Computed values

According to r²SCAN, Au6 Sc1 Y2 in C2/m has an interband ε2 (3 eV) of 10 and an interband ε2 (5 eV) of 8.7.

At the r²SCAN level, Cu4 Nb5 Si4 in I4/m shows a states at the Fermi level of 0.28 per eV per atom.

At the PBEsol level, Sb incorporated on the Ge sublattice (Sb<sub>Ge</sub>) in Ba1 Ge1 O5 Zr1 in C2/c (1 in 4) shows a substitution energy of 2.63 eV.

At the r2SCAN+rVV10 with HSE06 band edges level, a Sb<sub>2</sub>Te<sub>2</sub>Se/MoS<sub>2</sub> heterobilayer shows an electron barrier from the lower sheet into the upper of -0.331 eV.

According to rVV10, Br2 I2 Mo1 O1 in C2/m (+0.75% biaxial strain in the (001) plane) has a lowest optical phonon at the zone centre (negative if imaginary) of -99.13 cm⁻¹.

According to PBEsol, KTP-type TlTiO(PO<sub>4</sub>) has a volume of 13.8 Å³/atom. When it is measured, the volume is 13.72 Å³/atom (293 K, diffraction).

According to r²SCAN, PtAu5 in Cmmm has a permittivity at 633 nm (ε1) of -11 and a permittivity at 633 nm (ε2) of 13.

At the PBEsol level, B1 Pd1 in Pnma shows a volume of 10.2 Å³/atom.

At the r2SCAN+SOC level, S3 Sb8 Se9 in P-1 (remark: The undoped crystal's own electrons and holes change the coefficient by 10 μV/K or more up to 10¹⁸ per cm³ at 900 K, and the second set's often at heavier doping and lower temperature too. Those values hang on the gap, and on giving electrons and holes the same relaxation time. r2SCAN usually makes a gap too narrow. In the DFT code and without spin-orbit coupling, HSE06 gives these bands a gap of 1.48 eV) shows a undoped Seebeck coefficient with scattering by density of states (600 K) of -826 μV/K and a undoped Seebeck coefficient with scattering by density of states (900 K) of -576 μV/K.

According to r²SCAN, Ni1 Pd1 S2 in P-4m2 has an absorption of a small sphere in water (400 to 700 nm) of 13 μm²/μm³ and an absorption of a small sphere in water (700 to 1350 nm) of 2.2 μm²/μm³.

At the HSE06 level, Cs1 Fe1 Mo1 O5 in P3<sub>1</sub> shows a calculated band gap of 4.34 eV.

At the r²SCAN level, iridium dissolved at low concentration in Ni1 Pt1 Si2 in P2<sub>1</sub>/m (remark: it replaces Ni) shows a heat of solution at saturation of 0.00 eV and a change of volume of 4.2 Å³ per solute atom.

At the r²SCAN level, the (001) surface of Sr3WO6 in P21/c (ending in O over 2 Sr and, on the other side, ending in O over O and SrW) shows a mean surface energy of 0.95 J/m², a filled surface states above valence top of 0.52 eV and a mean tensile surface stress averaged over directions of 0.6 N/m.

At the r²SCAN level, Au1 La2 Ni1 Zn1 in P2<sub>1</sub>/m shows an electrons per atom (filled shells, La 5d) of 2.4, a band centre from the Fermi level (filled shells, La 5d) of -2.10 eV, an electrons per atom (filled shells, La 4f) of 0.2, a band centre from the Fermi level (filled shells, La 4f) of -1.71 eV, an electrons per atom (filled shells, Ni 3d) of 8.9 and a band centre from the Fermi level (filled shells, Ni 3d) of -1.91 eV.

According to r2SCAN+rVV10, K3 Rb2 S3 in I4/m has a hole mass (in the ab plane) of 9.4 m_e and a hole mass (along c) of 5.3 m_e.

At the r2SCAN+rVV10 level, Cs3 Sr2 Te6 U1 in C2/m (at 300 K) shows a cubic forces at classical thermal displacements percent of harmonic of 23, a four phonon percent of heat carrying phonons scattering of 11 and a tunnelling percent of conductivity of 9.